Simulation summary

Calculations on Cl substituting for O (4-fold site) in RbScSe2O6 (P63mc) (1 in 24) with DD-r2SCANH (remark: doubtful) yield a calculated largest E_g near the Fermi energy of 3.521 eV. Experimentally, undoped RbScSe2O6 (P63mc) has an optical gap of 4.9 eV (298 K, UV-vis diffuse reflectance). With r2SCAN+U, we obtain for the (110) surface of NiV2O6 (P-1) (ending in O over half a plane of O, O, V and V2O2) a Δz of surface O (positive away from the slab center) of -0.02 Å.